Calculations on Fd-3m Si(110) deposited on I4_1/amd SrCu2O2(100) with r²SCAN+rVV10 yield a work of separation (WoS) of 1.45 J/m², a shortest film–substrate distance of 1.70 angstrom and an interface dipole of 1.88 eV.
With r²SCAN, we obtain for HfPt2Ga2 (space group Pmmn) a maximum ρλ over the transport axes of 36.1 ×10⁻¹⁶ Ω m².
Calculations on SiP (space group R-3m, rhombohedral) with HSE06 + spin-orbit coupling yield a Seebeck coefficient Sa of the undoped material at 600 K of -693 μV/K, a Seebeck coefficient Sa of the undoped material at 900 K of -536 μV/K, a Sc (undoped, 600 K) of 496 μV/K and a Sc (undoped, 900 K) of 366 μV/K.
Calculations on BaSrMgAsP (space group Cmc2_1, orthorhombic) with r²SCAN + spin-orbit coupling yield a Seebeck coefficient Sa of the undoped material at 600 K of -776 μV/K, a Seebeck coefficient Sa of the undoped material at 900 K of -540 μV/K, a Seebeck coefficient along b at zero doping and T = 900 K of -190 μV/K, a Sc (undoped, 600 K) of 189 μV/K and a Sc (undoped, 900 K) of 64 μV/K.
With r²SCAN, we obtain for MgHfB4 (space group P6/mmm, hexagonal) a ħω_p of 4.93 eV, a root mean square (RMS) electron velocity on the Fermi surface of 9.12 ×10⁵ m/s, a figure of merit ρ0λ of 18.7 ×10⁻¹⁶ Ω m², a lowest free-carrier plasma energy of 4.65 eV, a largest principal plasma frequency of 5.46 eV and a resistivity–mean free path product along the best axis of 15.2 ×10⁻¹⁶ Ω m².
With a Pourbaix diagram (r²SCAN, with tabulated energies of ions and oxides), we obtain for WMo6Be6B8 (space group P6_3/m, hexagonal) (pH: 7) a Gibbs free energy relative to the stable Pourbaix phases at 0 V and pH 7 of 2.01 eV/atom, a fraction of non-O, non-H atoms dissolved or released as gas at pH 7 and 0 V of 29 % and a V(O-containing solid products)/V(parent) at pH 7, E = 0 V of 2.4.
With r²SCAN, we obtain for NaYO2 (space group R-3m, rhombohedral) a ΔE_hull of 10 meV atom⁻¹, a cohesive energy of 5.76 eV/atom and a density of 4.34 g/cm^3.
Calculations on ordered Mg0.5Zn0.5S0.5Se0.25Te0.25 (space group Pm, monoclinic) with vdW-DF3-opt1 yield a volume of 24.0 Å3/atom.
Calculations on Cu2BeSiTe4 (space group I-42m) with HSE06 + spin-orbit coupling yield a σ/τ (undoped, 300 K) of 4.5e-06 ×10¹⁸ per Ω m s, a σ/τ (undoped, 600 K) of 0.0065 ×10¹⁸ per Ω m s and a σ/τ (undoped, 900 K) of 0.10 ×10¹⁸ per Ω m s.
With WC, we obtain for inverse Heusler Mn2CoAl (remark: doubtful) a net magnetization of 0.50 μB/atom. As measured, Mn2CoAl (F-43m) has a saturation moment per atom of 0.487 μB (inverse Heusler, arc-melted).
Calculations on La6RuRh2Pt (space group R3) with r²SCAN yield an avg. Bader charge (La) of 1.15 e, an avg. Bader charge (Ru) of -1.78 e, an avg. Bader charge (Rh) of -1.69 e and an avg. Bader charge (Pt) of -1.75 e.
Calculations on C7H8ClCuN3O2 (space group P-1, triclinic) with r²SCAN+rVV10 yield a C44 of 14.6 GPa, a C55 of 5.7 GPa, a C66 of 10.7 GPa, a C14 of 2.8 GPa, a C15 of -0.5 GPa and a C16 of -0.6 GPa.
With r²SCAN, we obtain for Mn12Rh4N (space group P2/m, monoclinic) an avg. Bader charge (Mn) of 0.52 e, an avg. Bader charge (Rh) of -1.17 e and an avg. Bader charge (N) of -1.60 e.
With r²SCAN, we obtain for a (10-11)-oriented YCo12B6 surface (space group R-3m, rhombohedral) (top layer a half-occupied layer of Y, then 2 Co) a m_loc of the uppermost Co sites of 1.36 Bohr magnetons.
With r²SCAN, we obtain for RaYF5 (space group C2/c, monoclinic) a ΔE_hull of 7 meV atom⁻¹, a cohesive energy of 5.76 eV/atom, a density of 6.19 g/cm^3 and a formation energy per atom including spin-orbit coupling of -4.337 eV/atom.
With r²SCAN+rVV10, we obtain for TlCuUTe4 (space group P2_1/m, monoclinic) a Te-5p N(EF) per eV per Te atom of 0.18.